compound; symmetry; case; method; remark; result; experiment
CoMn3; Pm-3m; on the lattice of Mn3Ir; WC; -; "D(E) averaged from about 0.2 eV below to about 0.2 eV above E_F 1.455 states/eV per atom; average band velocity magnitude at E_F 2.202 10⁵ m/s; degree of spin polarisation around E_F -73.77 %; highest spin magnetic moment among all atomic sites 3.824 μB"; -
Pt2ZrS2Te4; P3m1; +2.25% biaxial strain in the (0001) plane; hybrid DFT (HSE06); -; D(E) averaged from about 0.2 eV below to about 0.2 eV above E_F 0.316 states/eV per atom; -
V5Cu; P4/mmm; -; DFT (r2SCAN); -; D(E) averaged from about 0.2 eV below to about 0.2 eV above E_F 1.252 states/eV per atom; -
PdBaSb2; Cmcm; -; r²SCAN-L; doubtful; D(E) averaged from about 0.2 eV below to about 0.2 eV above E_F 0.327 states/eV per atom; -
Pt6Ru2Cr; C2/m; on the lattice of CrRu2Rh6; DFT (PBEsol); -; D(E) averaged from about 0.2 eV below to about 0.2 eV above E_F 1.090 states/eV per atom; -
Cu2BaAs2; P4/nmm; +1.2% shear strain between [001] and [100]; DFT (LDA); -; "D(E) averaged from about 0.2 eV below to about 0.2 eV above E_F 0.368 states/eV per atom; energy difference ΔE with respect to the unstrained lattice 0.585 meV/atom; shearing stress 0.812 GPa"; -
Ag3Pd5; C2/m; C2/m order with 54% unlike pairs; r²SCAN+D3(BJ); doubtful: the average over energy may be far from the value at the Fermi level itself, and can even change the other way; D(E) averaged from about 0.2 eV below to about 0.2 eV above E_F 0.783 states/eV per atom; -
Ni2U; Cmcm; -; hybrid DFT (HSE06); -; D(E) averaged from about 0.2 eV below to about 0.2 eV above E_F 0.622 states/eV per atom; -
Pb3RuY3Ge2; P-62m; -; r²SCAN+SOC; -; D(E) averaged from about 0.2 eV below to about 0.2 eV above E_F 0.459 states/eV per atom; -
Cr2SrSb2; P-3m1; -; DFT (PBEsol); -; "D(E) averaged from about 0.2 eV below to about 0.2 eV above E_F 0.385 states/eV per atom; degree of spin polarisation around E_F 60.01 %; modulus of rigidity (Hill average) 21.26 GPa; E_VRH 55.85 GPa; elastic stiffness constant C11 80.44 GPa; elastic stiffness constant C12 39.44 GPa"; -
1T-MnSe2; P-3m1; -; r²SCAN+rVV10; -; "D(E) averaged from about 0.2 eV below to about 0.2 eV above E_F 0.276 states/eV per atom; average band velocity magnitude at E_F 4.394 10⁵ m/s; degree of spin polarisation around E_F 79.69 %; highest spin magnetic moment among all atomic sites 3.435 μB"; MnSe2 (pyrite, Pa-3): ordered moment = 5 μB (for Mn)
PdIr4Nb5; P4/mmm; -1% uniaxial strain along [001]; DFT (r2SCAN); -; "D(E) averaged from about 0.2 eV below to about 0.2 eV above E_F 0.776 states/eV per atom; energy difference ΔE with respect to the unstrained lattice 1.851 meV/atom; stress along the uniaxial loading direction (positive for tension) -3.439 GPa"; -
L12 Fe3Ga; Pm-3m; -; DFT (PBEsol); -; "D(E) averaged from about 0.2 eV below to about 0.2 eV above E_F 0.562 states/eV per atom; average band velocity magnitude at E_F 2.608 10⁵ m/s; degree of spin polarisation around E_F -0.78 %; highest spin magnetic moment among all atomic sites 2.342 μB"; Fe3Ga (Fm-3m): ordered moment = 2.5 μB (for Fe)
PSb2Te4; R-3m; -; rev-vdW-DF2; -; D(E) averaged from about 0.2 eV below to about 0.2 eV above E_F 0.558 states/eV per atom; -
cubic Laves phase Os2Np; -; -; WC; -; "D(E) averaged from about 0.2 eV below to about 0.2 eV above E_F 1.411 states/eV per atom; highest spin magnetic moment among all atomic sites 2.897 μB"; ordered moment = 0.4 μB (polycrystal, for Np, Mössbauer hyperfine field)
InZnF6; R-3; +5.4% shear strain between [0001] and [1-100]; DFT (r2SCAN); -; "D(E) averaged from about 0.2 eV below to about 0.2 eV above E_F 0.860 states/eV per atom; energy difference ΔE with respect to the unstrained lattice 4.828 meV/atom; shearing stress 2.099 GPa"; -
Mg2Ni2Al; Immm; -; DFT (r2SCAN); -; D(E) averaged from about 0.2 eV below to about 0.2 eV above E_F 0.422 states/eV per atom; -
LiPdV2; P4/mmm; -; DFT (r2SCAN); -; D(E) averaged from about 0.2 eV below to about 0.2 eV above E_F 0.894 states/eV per atom; -
MoNb2Ta2P5; P-6m2; -; SCAN; -; D(E) averaged from about 0.2 eV below to about 0.2 eV above E_F 0.251 states/eV per atom; -
(001)-oriented Pt2Co surface; Cmcm; 7.6 Å film; optPBE-vdW; -; "D(E) averaged from about 0.2 eV below to about 0.2 eV above E_F 1.405 states/eV per atom; degree of spin polarisation around E_F -46.96 %; highest spin magnetic moment among all atomic sites 1.959 μB"; -
δ-Sb2Te; -; -; HSE06+D3(BJ); -; D(E) averaged from about 0.2 eV below to about 0.2 eV above E_F 0.073 states/eV per atom; -
Pt2TiS3Se3; P3m1; -; optB86b-vdW; -; D(E) averaged from about 0.2 eV below to about 0.2 eV above E_F 0.175 states/eV per atom; -
AgSb; Amm2; -; PBEsol+D3(BJ); -; D(E) averaged from about 0.2 eV below to about 0.2 eV above E_F 0.491 states/eV per atom; -
Ta3Au; Cmmm; -; DFT (LDA); -; "D(E) averaged from about 0.2 eV below to about 0.2 eV above E_F 0.768 states/eV per atom; average band velocity magnitude at E_F 4.157 10⁵ m/s"; -